How well do first-principles methods describe filled skutterudite LaFe4As12 (Im-3)?

Band gap. Calculations give 0.00 eV with optB86b-vdW, 0.00 eV with DFT (PBE) and 0.00 eV with r2SCAN meta-GGA. Experiment gives 0 eV (a metal, no gap).

Lattice constant a. Calculations give 8.36 Å with DFT (PBE). In the lab it is 8.325 Å (filled skutterudite) and 8.327 Å (skutterudite).

Net moment. Calculations give 0.032 μB/atom with DFT (PBE), 0.056 μB/atom with r2SCAN meta-GGA and 0.049 μB/atom with optB86b-vdW. Experiment gives 0.0071 μB (saturation moment per atom, filled skutterudite, polycrystal) and 0.00353 μB (saturation moment per atom, filled skutterudite).

Debye temperature. Calculations give 466 K with r2SCAN meta-GGA. Measurements give 421 K (polycrystal, calorimetric, relaxation calorimetry).